Calculated properties

Formula	Symmetry	System	observed	Method	Result
barium hexafluorophosphate	P4̄m2, #115	-	-	GW (G0W0@r²SCAN)	computed Eg 13.3 eV
Pt3AgCd2	P4/mmm	-	-	PET-OMAD-S (machine-learned potential)	shear modulus (VRH average) 49.11 GPa; polycrystalline Young's modulus (Hill) 134.0 GPa; C11 227.1 GPa; C12 109.1 GPa; C13 151.8 GPa; C33 204.5 GPa
ScAlSe₂O₆F₂	Pm, #6	-	-	OFR2	computed direct gap Eg,dir 3.833 eV
Mo₃FePtN	P2₁3, #198	-	-	r2SCAN meta-GGA	cell volume per atom 13 Å³ per atom
Ga₂Se₅	I4/m, #87	-	-	DFT (PBEsol)	⟨ε∞⟩ 11.42; mean long-wavelength refractive index 3.379
Cs₂K₂OsO₄	C2/m, #12	indium dopant on an osmium site (In_Os), on 1 of 4 sublattice sites	-	r2SCAN meta-GGA	a-axis lattice constant 9.351 Å; cell length b 6.512 Å; lattice constant c 6.799 Å; average distance from the dopant site to its 4 nearest neighbors 2.111 Å; change in cell volume per atom 1.772 %
Y₄As₃	R3̄m, #166	-	-	r²SCAN+rVV10	magnetic moment per atom 0.0 Bohr magnetons per atom
Li₃HoEr₂Se₆	C2/m, #12	-	-	r2SCAN meta-GGA	E_f -2.0 eV/atom
germanium monosulfide	R3m, #160	-	GeS (Pnma): smallest direct gap = 1.6 eV (single crystal, room-temperature absorption)	r²SCAN+rVV10	computed min. direct gap 0.53 eV
Ag5Si2S7	Cc	-	-	r2SCAN meta-GGA	cell volume per atom 21 Å³ per atom
Tl3PrS3	R-3	-	-	HSE06 hybrid DFT	E_f -1.1 eV/atom
K2HgSiTe4	P42/mcm	P-42m order with 0% unlike pairs	-	SOGGA	cell volume per atom 30 Å³ per atom
ScHfN	P3m1	-	-	r2SCAN meta-GGA	μ0M 0.082 T; P(EF) 55 %
MgRuAlB₆	Pbam, #55	-	-	r2SCAN meta-GGA	D_calc 4.44 g/cm3; decomposition energy (negative if stable) 40 meV per atom; cohesive energy Ec 5.67 eV/atom; Fermi-level density of states 0.04 per eV per atom
ScNi8	I4/mmm	-	-	r2SCAN meta-GGA	density of states at the Fermi level 0.82 per eV per atom
YV₆W	P2₁/m, #11	-	-	r2SCAN meta-GGA	highest magnetic moment on any atom 1.39 μ_B; μ0M 0.00 T; magnitude of the spin polarisation P at the Fermi energy 0.00 %